According to r2SCAN, the (001) surface of orthorhombic CaHfO3 [Pnma] has a surface ionization energy of 6.14 eV. According to r2SCAN+U, the (1 1 0) surface of FeIn(AsO<sub>4</sub>)<sub>2</sub> [I-4m2] (top layer 2 O, then InAs, from the bulk band edges) has a surface ionization energy of 8.28 eV. At the HSE06 level, the (1 1 0) surface of KAgC<sub>2</sub> [P4/mmm] (9.0 Å thick film) shows a surface ionization energy of 5.82 eV. According to r2SCAN+U+rVV10, the (1 1 1) surface of YCu<sub>2</sub>O<sub>4</sub> [C2/c] has a surface ionization energy of 5.08 eV. According to r2SCAN+rVV10, the (1 1 0) surface of ZnAlNOF<sub>6</sub> [Imma] has a surface ionization energy of 8.30 eV. At the r2SCAN level, the (01-12) surface of rhombohedral K<sub>2</sub>Sn<sub>2</sub>O<sub>3</sub> [R-3m] (top layer Sn<sub>2</sub>O<sub>2</sub>, then K<sub>2</sub>O, from the bulk band edges) shows a surface ionization energy of 3.58 eV. At the HISS level, a two-dimensional (2D) nanosheet of CoTeMoO<sub>6</sub> [P2<sub>1</sub>2<sub>1</sub>2] (2-layer) (remark: not the ground state) shows a surface ionization energy of 8.82 eV. According to r2SCAN+rVV10, the (1 0 0) surface of As<sub>2</sub>Se<sub>2</sub>S [C2/m] (top layer Se, then As, from the bulk band edges) has a surface ionization energy of 5.31 eV. According to r2SCAN, the (010) surface of In3AlN4 [Cm] (ending in In3AlN4 over In3AlN4, from the bulk band edges) has a surface ionization energy of 5.39 eV. According to HSE06, the (1 0 0) surface of CaCoN [P4<sub>2</sub>/mmc] (top layer Co<sub>2</sub>N, then Ca<sub>2</sub>N, from the bulk band edges) has a surface ionization energy of 4.82 eV. According to PBEsol, a two-dimensional (2D) nanosheet of WMoO<sub>6</sub> (remark: doubtful) has an ionization potential of 8.21 eV. According to HSE06, the (01-12) surface of Na<sub>2</sub>Hf(OH)<sub>6</sub> [R-3] (top layer H, then O and Na, from the bulk band edges) has a surface ionization energy of 6.45 eV. According to r2SCAN, the (1 0 0) surface of MnV<sub>4</sub>Se<sub>8</sub> [F-43m] (top layer 2 Se, then 2 Se and 2 V, from the bulk band edges) has a surface ionization energy of 5.53 eV. At the r2SCAN+rVV10 level, the (1 0 0) surface of Ca<sub>5</sub>Ga<sub>2</sub>Sb<sub>6</sub> [Pbam] (top layer Ca (out of CaGa), then Ga (out of CaGa) and Sb, from the bulk band edges) shows a surface ionization energy of 2.50 eV. According to HSE06, the (0001) surface of MnGe(BO<sub>3</sub>)<sub>2</sub> [R-3] (top layer half a plane of Mn, then BO<sub>3</sub>, from the bulk band edges) has a surface ionization energy of 5.41 eV. At the PBEsol level, the (11-20) surface of In<sub>2</sub>GaNSb<sub>2</sub> [P3m1] (6.2 Å thick film) shows a surface ionization energy of 4.63 eV. According to LDA, the (001) surface of rutile TiO2 [P42/mnm] (4.4 Å film) has a surface ionization energy of 5.39 eV. Experiment gives the (001) surface of TiO2 (P42/mnm) a surface ionisation energy of 7.36 eV (single crystal, (001) face, photoelectron spectroscopy). At the r2SCAN level, the (2 0 1) surface of SrNb<sub>2</sub>O<sub>6</sub> (strontium metaniobate) [Pnma] shows a surface ionization energy of 6.08 eV. At the r2SCAN level, the (0 1 0) surface of Ag<sub>2</sub>AuPSe<sub>4</sub> [Pmn2<sub>1</sub>] shows a surface ionization energy of 5.02 eV. At the r2SCAN+U+rVV10 level, the (0 0 1) surface of WOF<sub>4</sub> (tungsten oxytetrafluoride) [I4/m] shows a surface ionization energy of 10.28 eV. At the HSE06 level, the (11-1) surface of Be2Si2As3P [C2] (ending in BeSiAsP over SiAs, from the bulk band edges) shows a surface ionization energy of 5.69 eV. At the HSE06 level, the (0 0 1) surface of Ca<sub>4</sub>As<sub>2</sub>S [I-42d] (top layer half a plane of S, then 2 Ca, from the bulk band edges) shows a surface ionization energy of 4.00 eV. At the PBEsol level, the (11-20) surface of SnGe3Se3Te [R3m] (6.1 Å film) shows a surface ionization energy of 4.70 eV. At the HSE06 level, the (10-11) surface of Y<sub>3</sub>AlO<sub>6</sub> [R-3] (top layer half a plane of Y, then O, from the bulk band edges) shows a surface ionization energy of 5.85 eV. At the r2SCAN level, the (0 1 0) surface of MgNb<sub>2</sub>O<sub>4</sub> [Pbcm] (top layer half a plane of Mg, then 2 O, from the bulk band edges) shows a surface ionization energy of 2.90 eV. At the r2SCAN level, the (0 0 1) surface of MnTiF<sub>6</sub> (manganese hexafluorotitanate) [Fm-3m] (11.9 Å thick film) shows a surface ionization energy of 6.73 eV. According to r2SCAN+U+rVV10, the (1 0 0) surface of Co(OH)<sub>2</sub> (cobalt hydroxide) [C2/m] (top layer OH, then Co, from the bulk band edges) has a surface ionization energy of 4.13 eV. According to HSE06, the (1 1 0) surface of KNaGeO<sub>3</sub> [Pna2<sub>1</sub>] (top layer Na, then KO, from the bulk band edges) has a surface ionization energy of 5.61 eV. At the r2SCAN+rVV10 level, the (0 0 1) surface of NbIrS<sub>4</sub> [Pmn2<sub>1</sub>] (top layer 2 S, then 2 S and Nb<sub>2</sub>Ir<sub>2</sub>, from the bulk band edges) shows a surface ionization energy of 5.88 eV. At the HSE06 level, the (1 1 0) surface of Sr<sub>2</sub>(O<sub>2</sub>)F<sub>2</sub> [C2/m] (top layer SrF, then O, from the bulk band edges) shows a surface ionization energy of 6.39 eV. According to HISS, the (11-20) surface of RuTlTeO<sub>6</sub> [P312] (10.5 Å thick film) has a surface ionization energy of 7.13 eV. According to HSE06, the (1 0 0) surface of monoclinic vanadium sesquioxide (top layer O, then V, from the bulk band edges) has a surface ionization energy of 4.99 eV.